{"formula": "RbZn2AsTe", "sg": "P3m1, trigonal", "xc": "HSE06", "total magnetic moment per atom [μB/atom]": 0.00}
{"formula": "ottemannite Sn2S3", "sg": "Pnma", "xc": "HSE06", "calculated band gap [eV]": 1.24, "expt.": "band gap = 1.1 eV (single crystal, XPS and inverse photoemission)"}
{"formula": "Zn4SeTe3", "sg": "P-4m2, tetragonal", "xc": "PBEsol", "C33 [GPa]": 73.12, "C44 [GPa]": 32.98, "Poisson's ratio νH in the Hill approximation": 0.300, "longitudinal sound velocity vl (polycrystalline) [km s⁻¹]": 3.909, "polycrystalline shear wave velocity [km s⁻¹]": 2.091, "Debye temperature from elastic constants [K]": 233.2}
{"formula": "Nb6SnPb", "sg": "Pm-3, cubic", "xc": "PET-MAD-S 1.6 (machine-learned potential)", "ΔEf [eV/atom]": -0.10}
{"formula": "NaPtSi3", "sg": "I4mm, tetragonal", "xc": "r2SCAN", "mass density [g cm⁻³]": 5.85, "energy relative to the most stable decomposition products [meV/atom]": 63, "cohesive energy per atom [eV/atom]": 4.47, "DOS at the Fermi level [per eV per atom]": 0.39}
{"formula": "AlB2-type ScB2", "case": "+0.8% biaxial strain in the (10-10) plane", "xc": "r2SCAN", "N(E) within ~0.2 eV of EF [states/eV per atom]": 0.285, "mean Fermi speed [10⁵ m/s]": 6.262, "orientationally averaged unscreened plasma frequency [eV]": 5.522, "direction-averaged resistivity scaling figure of merit (ρ0λ) [10⁻¹⁶ Ω m²]": 10.71, "E_strained − E_unstrained [meV/atom]": 2.010, "average in-plane stress (tensile positive) [GPa]": 3.948}
{"formula": "CdTaVO6", "sg": "P-1, triclinic", "case": "P-1 order with 67% unlike pairs", "xc": "PBE+U", "remark": "doubtful", "me* [m0]": 3.06}
{"formula": "C15 LaRu2", "xc": "PBE", "volume [A^3/atom]": 19.1, "expt.": "volume = 19.10 Å³/atom (diffraction)"}
{"formula": "β1-Ni3Si", "xc": "AM05", "volume [A^3/atom]": 10.3}
{"formula": "rock salt LaS", "sg": "Fm-3m, cubic", "case": "-2.4% biaxial strain in the (001) plane", "xc": "PBE", "volume [A^3/atom]": 24.3, "expt.": "unstrained LaS (Fm-3m): volume = 25.08 Å³/atom (diffraction)"}
{"formula": "Na2Ag2Sn", "sg": "R-3m, rhombohedral", "xc": "r2SCAN", "mass density [g cm⁻³]": 5.97, "energy relative to the most stable decomposition products [meV/atom]": 64, "cohesive energy per atom [eV/atom]": 2.33, "DOS at the Fermi level [per eV per atom]": 0.25}
{"formula": "K2GdCuMo2O10", "sg": "P-1, triclinic", "xc": "HSE06", "calculated band gap [eV]": 3.10}